DFT results

Task: estimate the r2SCAN+U result for monoclinic Fe3CaTl2F12 in C2/m.
Answer: average partial charge on thallium by Bader partitioning 0.91 e, average partial charge on calcium by Bader partitioning 1.70 e, average partial charge on iron by Bader partitioning 1.97 e and average partial charge on fluorine by Bader partitioning -0.78 e

Q: What does r²SCAN give for orthorhombic IrSi?
A: The bulk modulus is 227 GPa.

Q: What does rev-vdW-DF2 give for orthorhombic MoO3 in Cmcm (ε_biax = +1.6% in the (100) plane)?
A: The volume is 13.1 Å^3/atom.
As measured, unstrained MoO3 (Pnma) has a volume of 12.69 Å³/atom (diffraction).

Q: What does r²SCAN give for V4C in I41/amd?
A: The ε_2 at 3 eV excluding the intraband (Drude) term is 23 and the ε_2 at 5 eV excluding the intraband (Drude) term is 8.9.

Task: estimate the r²SCAN result for YAuGa4 in Cmcm.
Answer: average partial charge on yttrium by Bader partitioning 1.64 e, average partial charge on gold by Bader partitioning -1.30 e and average partial charge on gallium by Bader partitioning -0.08 e

Q: What does r²SCAN give for Hf2AlGe in P21/m?
A: The shear modulus is 72.6 GPa, the Young's modulus is 184 GPa, the Poisson ratio (ν) is 0.27, the calculated density is 10.3 g/cm³, the bulk modulus is 132 GPa and the universal anisotropy index A^U is 1.0.

Q: What does r2SCAN+rVV10 give for tetragonal CuAgTl2Cl6 in I4/mmm?
A: The closest Cu–Cl contact distance is 2.30 angstrom, the closest Ag–Cl contact distance is 2.45 angstrom and the closest Tl–Cl contact distance is 3.45 angstrom.

Q: What does r²SCAN give for tetragonal PdKFr2F6 in I4/mmm?
A: The per-atom electron population of the occupied K(3p) states is 6.0, the barycentre of the filled part of the K 3p band referenced to the valence band edge E_v is -11.97 eV, the per-atom electron population of the occupied Pd(4d) states is 7.9, the barycentre of the filled part of the Pd 4d band referenced to the valence band edge E_v is -3.08 eV, the per-atom electron population of the occupied F(2p) states is 5.7 and the barycentre of the filled part of the F 2p band referenced to the valence band edge E_v is -3.52 eV.

Q: What does r2SCAN+U give for tetragonal WCrGaO6 in P4_2nm (temp. 600 K)?
A: The phonon frequency below which 50% of the heat is carried for a grain size of 100 nm is 90 cm⁻¹ and the phonon frequency below which 90% of the heat is carried for a grain size of 100 nm is 272 cm⁻¹.

Task: estimate the r²SCAN result for cubic Rh2Pu (110) in Fd-3m (Rh-terminated, with PuRh beneath).
Answer: work function φ 4.09 eV

Q: What does HSE give for rhombohedral CoOsZr2 in R-3m (ε_biax = +1.5% in the (110) plane) (remark: not the ground state)?
A: The theoretical VBM–CBM gap is 0.00 eV.

Task: estimate the r²SCAN result for Ru-99 Mossbauer data on orthorhombic InRuMg2 in Imm2.
Answer: Ru isomer shift relative to Ru metal -0.65 mm/s, Ru quadrupole coupling constant 0.36 mm/s, principal EFG component V_zz at the Ru site 4.65 ×10²¹ V/m² and η_Q(Ru) 0.12

Q: What does r²SCAN give for monoclinic Y2SrF8 in C2/m?
A: The E_hull is 22 meV atom⁻¹, the cohesive energy is 5.96 eV/atom and the calculated density is 4.78 g/cm³.

Task: estimate the HSE result for a F-for-O substitution (FO) in tetragonal AgLaOS in P4/nmm (remark: The perfect crystal gains by a distortion that a defect or a carrier set off in another calculation, so it is probably unstable at 0 K, and these numbers are for the undistorted form).
Answer: (+1/0) charge transition level above the VBM 2.38 eV and (+1/0) charge transition level below the CBM 0.00 eV

Task: estimate the r2SCAN+rVV10 result for non-crystalline Si25.7B11.4Y2.4O37.5N23 (remark: a learned potential made the glass).
Answer: longitudinal sound velocity 7.09 km/s and transverse sound speed c_T 4.10 km/s

Q: What does PBE0 give for MgCl2 in Fd-3m (remark: without LO-TO splitting)?
A: The ω_max(Γ) is 355 cm⁻¹.

Q: What does r²SCAN give for the (10-10) surface of Nb5Si3 in P63/mcm (ending in Si over Nb)?
A: The work function φ is 4.67 eV.

Q: What does r²SCAN give for tetragonal Mn4Y3LaSi4 in P4mm?
A: The La 5d partial density of states at the Fermi level per eV per La atom is 0.60, the La 4f partial density of states at the Fermi level per eV per La atom is 0.077, the Y 4d partial density of states at the Fermi level per eV per Y atom is 0.48, the Mn 3d partial density of states at the Fermi level per eV per Mn atom is 0.52 and the Si 3p partial density of states at the Fermi level per eV per Si atom is 0.059.

Task: estimate the r²SCAN result for orthorhombic BeGeAsP in I2_12_12_1 (temp. 600 K).
Answer: third- to second-order force ratio F_3/F_2 in percent at classical thermal displacements 21, 100 × τ_4ph⁻¹/τ_total⁻¹ for heat-carrying modes 12 and off-diagonal contribution to lattice thermal conductivity in percent 0.00

Task: estimate the r²SCAN result for triclinic YO2 in P-1 (temp. 300 K).
Answer: third- to second-order force ratio F_3/F_2 in percent at classical thermal displacements 16, 100 × τ_4ph⁻¹/τ_total⁻¹ for heat-carrying modes 14 and off-diagonal contribution to lattice thermal conductivity in percent 6

Q: What does r²SCAN give for SrGaSbO5 in C2/c?
A: The electron effective mass m* is 0.35 m_e.

Task: estimate the r2SCAN+U result for rhombohedral CrAlNiGeO6 in R3.
Answer: largest atomic magnetic moment 2.41 Bohr magnetons, magnetization 0.13 T and energy of the lowest non-ferromagnetic order relative to the ferromagnetic state -50.5 meV per magnetic atom

Q: What does GGA-PBEsol give for Ca5Ga2HI in I4/mcm?
A: The bulk modulus is 30 GPa.

Task: estimate the r2SCAN with HSE06 band edges result for Mg2Au on a SiGe(110) substrate (remark: this method failed its lab check).
Answer: E_c − E_F at the interface 0.79 eV and E_F − E_v at the interface 0.25 eV

Task: estimate the r2SCAN+rVV10 result for 1T-ZrSe2.
Answer: average linear thermal expansion coefficient at 300 K 14.1 10⁻⁶/K, direction-averaged linear thermal expansivity at 300 K from a full quasi-harmonic calculation 16.0 10⁻⁶/K, average Gruneisen parameter at 300 K 0.77, isochoric temperature derivative of pressure at 300 K 1.2 MPa/K, relative volume increase due to zero-point motion 0.36 % of volume and volume V at T = 300 K 25.96 Å^3/atom

Q: What does HSE give for a Sc–Sr defect pair (ScHf–SrHf) in ZrHfO4 in Pc (alloy in an ordered configuration)?
A: The total magnetic moment in charge state 0 is 1 Bohr magnetons, the total magnetic moment in charge state -1 is 0 Bohr magnetons and the total magnetic moment in charge state -3 is 0 Bohr magnetons.

Q: What does r²SCAN give for Sr2SbF in I-42d?
A: The calculated density is 4.52 g/cm³, the formation energy with respect to competing phases is 247 meV atom⁻¹ and the cohesive energy is 3.90 eV/atom.

Q: What does HSE give for TiNbV4 in F-43m?
A: The density of states within about 0.4 eV of the Fermi energy is 1.352 states/eV per atom.

Q: What does GGA-PBEsol give for InSn2Te3 in P-3m1?
A: The enthalpy of formation is -0.27 eV/atom.

Task: estimate the r2SCAN+rVV10 result for orthorhombic CeKTeBr2 in Cmcm.
Answer: principal EFG component V_zz at the Br site 4.81 ×10²¹ V/m², η_Q(Br) 0.47, magnitude of the Br quadrupole coupling constant 35.9 MHz and highest-frequency Br NQR line 18.6 MHz

Q: What does r²SCAN give for cubic ZnAuLa2 in Fm-3m?
A: The unscreened intraband plasma energy is 4.88 eV, the position of the lowest plasmon resonance is 9.92 eV, the plasmonic quality factor −ε_1/ε_2 at 633 nm is 0.22, the solar-weighted absorptance of an optically thick sample is 37 %, the VLT (10 nm film) is 25 % and the average imaginary part of the interband relative permittivity (800–2500 nm) is 28.

Q: What does revTPSS give for cubic Al2Co3Si3O12 in Ia-3d (remark: in its own antiferromagnetic order)?
A: The magnetic moment per atom is 0.00 μ_B/atom.